{"compound": "AgCrVO4", "space_group": "Pnma", "method": "r2SCAN+U", "maximum magnetic moment on an individual atom [Bohr magnetons]": 2.42, "μ_0M [T]": 0.64, "energy of the lowest non-ferromagnetic order relative to the ferromagnetic state [meV per magnetic atom]": 10}
{"compound": "zinc-blende CoO", "space_group": "F-43m", "method": "hybrid DFT (HSE06)", "maximum magnetic moment on an individual atom [Bohr magnetons]": 2.46, "μ_0M [T]": 0.00, "energy of the lowest non-ferromagnetic order relative to the ferromagnetic state [meV per magnetic atom]": -89, "experimental value": "CoO (rock salt, Fm-3m): ordered moment = 3.8 μB (for Co)"}
{"compound": "ZrV2S5", "space_group": "P-1", "method": "r2SCAN+rVV10", "maximum magnetic moment on an individual atom [Bohr magnetons]": 1.66, "μ_0M [T]": 0.00}
{"compound": "FeScTaO5", "space_group": "P-1", "method": "r2SCAN+U", "maximum magnetic moment on an individual atom [Bohr magnetons]": 3.49, "energy of the lowest non-ferromagnetic order relative to the ferromagnetic state [meV per magnetic atom]": -8}
{"compound": "SmMnSi2", "space_group": "Cmcm", "method": "DFT (r2SCAN)", "remark": "4f moments left out", "maximum magnetic moment on an individual atom [Bohr magnetons]": 3.10, "μ_0M [T]": 0.00, "magnitude of the spin polarisation of the Fermi-level density of states [%]": 0.00, "energy of the lowest non-ferromagnetic order relative to the ferromagnetic state [meV per magnetic atom]": -44, "experimental value": "saturation moment per atom = 0.475 μB (powder, 4.2 K, magnetisation extrapolated to infinite field)"}
{"compound": "Co13Ni3", "space_group": "Amm2", "method": "DFT (r2SCAN)", "maximum magnetic moment on an individual atom [Bohr magnetons]": 1.94, "μ_0M [T]": 1.74, "magnitude of the spin polarisation of the Fermi-level density of states [%]": 65, "energy of the lowest non-ferromagnetic order relative to the ferromagnetic state [meV per magnetic atom]": 137}
{"compound": "Fe3IrPd2", "space_group": "P4/mmm", "method": "DFT (r2SCAN)", "maximum magnetic moment on an individual atom [Bohr magnetons]": 3.38, "μ_0M [T]": 0.00, "magnitude of the spin polarisation of the Fermi-level density of states [%]": 0.00, "energy of the lowest non-ferromagnetic order relative to the ferromagnetic state [meV per magnetic atom]": -54}
{"compound": "Mn2CoPo3", "space_group": "I-4m2", "method": "DFT (r2SCAN)", "maximum magnetic moment on an individual atom [Bohr magnetons]": 4.41, "μ_0M [T]": 0.00, "energy of the lowest non-ferromagnetic order relative to the ferromagnetic state [meV per magnetic atom]": -110.9}
{"compound": "Hg8Zn3VSe12", "space_group": "P1", "method": "r2SCAN+rVV10", "remark": "the magnetic order is undecided", "maximum magnetic moment on an individual atom [Bohr magnetons]": 2.14, "μ_0M [T]": 0.05, "magnitude of the spin polarisation of the Fermi-level density of states [%]": 57, "energy of the lowest non-ferromagnetic order relative to the ferromagnetic state [meV per magnetic atom]": 0.0}
{"compound": "CoNiIr3In2", "space_group": "Aem2", "method": "DFT (r2SCAN)", "maximum magnetic moment on an individual atom [Bohr magnetons]": 2.15, "μ_0M [T]": 0.43, "magnitude of the spin polarisation of the Fermi-level density of states [%]": 20}
{"compound": "Mn2Pd3CuIn2", "space_group": "R3m", "method": "DFT (r2SCAN)", "maximum magnetic moment on an individual atom [Bohr magnetons]": 4.17, "μ_0M [T]": 0.81, "magnitude of the spin polarisation of the Fermi-level density of states [%]": 6, "energy of the lowest non-ferromagnetic order relative to the ferromagnetic state [meV per magnetic atom]": 16}
{"compound": "KBaFe3Co3", "space_group": "Amm2", "method": "DFT (r2SCAN)", "maximum magnetic moment on an individual atom [Bohr magnetons]": 2.90, "μ_0M [T]": 0.00, "magnitude of the spin polarisation of the Fermi-level density of states [%]": 0.00, "energy of the lowest non-ferromagnetic order relative to the ferromagnetic state [meV per magnetic atom]": -4}
{"compound": "Sc7Ni2S2", "space_group": "Imm2", "method": "DFT (r2SCAN)", "remark": "the magnetic order is undecided", "maximum magnetic moment on an individual atom [Bohr magnetons]": 0.07, "μ_0M [T]": 0.03, "magnitude of the spin polarisation of the Fermi-level density of states [%]": 9, "energy of the lowest non-ferromagnetic order relative to the ferromagnetic state [meV per magnetic atom]": 1}
{"compound": "AgScV2Te4", "space_group": "Pmna", "method": "DFT (r2SCAN)", "maximum magnetic moment on an individual atom [Bohr magnetons]": 2.56, "μ_0M [T]": 0.00, "energy of the lowest non-ferromagnetic order relative to the ferromagnetic state [meV per magnetic atom]": -110}
{"compound": "BaFe2As2", "space_group": "I4/mmm", "method": "DFT (r2SCAN)", "maximum magnetic moment on an individual atom [Bohr magnetons]": 2.91, "μ_0M [T]": 0.00, "magnitude of the spin polarisation of the Fermi-level density of states [%]": 0.00, "energy of the lowest non-ferromagnetic order relative to the ferromagnetic state [meV per magnetic atom]": -279, "experimental value": "ordered moment = 0.87 μB (for Fe, in the orthorhombic phase that forms on cooling, at 5 K, by neutron diffraction, on a powder)"}
{"compound": "TiTc2O6", "space_group": "Pbcn", "method": "r2SCAN+U", "maximum magnetic moment on an individual atom [Bohr magnetons]": 1.57, "μ_0M [T]": 0.00, "energy of the lowest non-ferromagnetic order relative to the ferromagnetic state [meV per magnetic atom]": -127}